Simulation summary

We ran RPBE on berthierite (FeSb2S4) (space group Pnma) and found that its calculated band gap is 0.3 eV.

When In4P2AsSb (space group I-4) is calculated with M08-HX, the calculated band gap is 2.8 eV.

When Ac2Pu2O7 (space group Fd-3m) is calculated with HSE06, the calculated band gap is 3.1 eV.

We ran HSE03 on CoNi5 (space group P4/mmm) ((001) plane strained biaxially by +1.5%) and found that its calculated band gap is 0.0 eV.

Experiment gives SrCuSF (P4/nmm) a band gap of 3.1 eV. When SrCuSF (space group P4/nmm) is calculated with HSE06, the calculated band gap is 2.9 eV.

As measured, SnO2 (phase not stated) has a band gap of 3.6 eV (bulk, approximate). We ran evGW0@r²SCAN on SnO2 (space group I4/m) and found that its calculated band gap is 4.1 eV.

When Cu2ZnSiSSe3 (space group Cm) (67% unlike-species pairs, Cm ordering) is calculated with GW (G0W0 from HSE06), the calculated band gap is 1.9 eV.

As measured, unstrained Ag0.5Ga0.5Ge0.5Se2 (alloy, I-42d) has a band gap of 1.85 eV (optical absorption). When AgGaGeSe4 (space group I-4) (in the unit cell of AgGaSiSe4) is calculated with HISS, the calculated band gap is 2.7 eV.

We ran r²SCAN+rVV10 on CsThSe2Cl (space group P2_1/m) and found that its calculated band gap is 2.7 eV.

We ran vdW-DF-C09 on SrTaH7 (space group P2_1/m) (at 6 GPa) and found that its calculated band gap is 1.1 eV.

When SnCl3Br (space group Pmn2_1) (at 1.5 GPa) is calculated with HSE06+D3, the calculated band gap is 4.2 eV.

We ran r²SCAN on V2Fe (space group C2/c) (in the unit cell of Mn2Fe) and found that its calculated band gap is 0.0 eV.